DFT results

Compound & Symmetry & Case & Theory & Remark & Result & experimental value \\
\hline
C12H11CdCl2N5O3 & P-1 & - & r2SCAN+rVV10 & - & K/G 2.16; longitudinal speed of sound 3.64 km s⁻¹; shear wave velocity 1.95 km s⁻¹; v_m 2.17 km s⁻¹; Debye temp. 293 K; theoretical minimum κ_L 0.86 W/m·K & - \\
BaYAgSeS2 & Cmcm & - & r2SCAN+rVV10 & elastically unstable & 11 component of the elastic stiffness tensor in Voigt notation 114 GPa; 12 component of the elastic stiffness tensor in Voigt notation 40.0 GPa; 13 component of the elastic stiffness tensor in Voigt notation 25.1 GPa; 22 component of the elastic stiffness tensor in Voigt notation 79.7 GPa; 23 component of the elastic stiffness tensor in Voigt notation 25.8 GPa; 33 component of the elastic stiffness tensor in Voigt notation 98.8 GPa & - \\
Sc4Ni3Pb4 & R3 & - & PBEsol+DMFT at 600 K with a fixed double counting & - & magnetic-ion share of the DMFT DOS at the gap edge where that share is smaller (0 if gapless or if a wide band sets the gap) 0.00 % & - \\
Mg3MoO6 & R3 & negative charge carriers (e⁻) & HSE06 with spin–orbit coupling & - & maximum PF/τ at 300 K 20 ×10¹⁰ W/(m K² s); maximum PF/τ at 600 K 28 ×10¹⁰ W/(m K² s); maximum PF/τ at 900 K 27 ×10¹⁰ W/(m K² s) & - \\
Sr2YZn4Si4 & Immm & - & r²SCAN & - & avg. Bader vol. (Sr) 18.2 Å3; avg. Bader vol. (Y) 17.4 Å3; avg. Bader vol. (Zn) 18.1 Å3; avg. Bader vol. (Si) 24.0 Å3 & - \\
KV2O4(IO3)3 & Ima2 & - & r2SCAN+rVV10 & - & ΔE_f -1.31 eV atom⁻¹ & - \\
manganese selenide & P-3m1 & biaxial ε_∥ = -1%, (0001) plane & LDA+U & - & calculated direct band gap 1.811 eV & MnSe (F-43m): band gap 3.4 eV (film) \\
Tl2Cu2NiF6 & C2/m & - & r2SCAN+U & - & m_e* 0.72 m_0 & - \\
Cu2MgSiTe4 & I-42m & - & r2SCAN with spin–orbit coupling & The undoped crystal's own electrons and holes change the coefficient by 10 μV/K or more up to 10¹⁸ per cm³ at 900 K, and the second set's often at heavier doping and lower temperature too. Those values hang on the gap, and on giving electrons and holes the same relaxation time. r2SCAN usually makes a gap too narrow. HSE06 gives these bands a gap of 1.37 eV & electrical conductivity per relaxation time σ/τ of the undoped material at 600 K 0.00098 ×10¹⁸ per Ω m s; electrical conductivity per relaxation time σ/τ of the undoped material at 900 K 0.033 ×10¹⁸ per Ω m s & - \\
Ti3VGe2C2 & P3m1 & - & r²SCAN & - & volume per atom 12.9 Å³ per atom & - \\
barium bromate & C2/c & - & r²SCAN & - & F_vib including zero-point energy at 50 K 61 meV atom⁻¹; F_vib including zero-point energy at 100 K 58 meV atom⁻¹; F_vib including zero-point energy at 200 K 43 meV atom⁻¹; F_vib including zero-point energy at 298 K 19 meV atom⁻¹; F_vib including zero-point energy at 600 K -89 meV atom⁻¹; F_vib including zero-point energy at 1000 K -287 meV atom⁻¹ & - \\
DyPS4 & I41/acd & interstitial S, in the growth that favours it most & r2SCAN with HSE06 band edges & further charges may be stable & formation energy (E_F = E_g/2) 1.34 eV & - \\